First-principles data

TiAuZnAl in Pmmm by r²SCAN => magnetization M 0.00 μB/atom
Ca₃(BH₄)₃(BO₃) in Cmc2₁ by r²SCAN => hole effective mass along the a axis 1.6 m_0, hole eff. mass (b direction) 4.3 m_0, c-axis hole effective mass 5.5 m_0
half-Heusler TiPtGe in F-43m by r²SCAN => theoretical minimum vertical band gap in the presence of SOC 1.88 eV
rhombohedral BaTiO3 in R3m by r²SCAN => bulk modulus 115 GPa [experiment: bulk modulus = 124 GPa (rhombohedral perovskite, 175 K, high-pressure neutron powder diffraction)]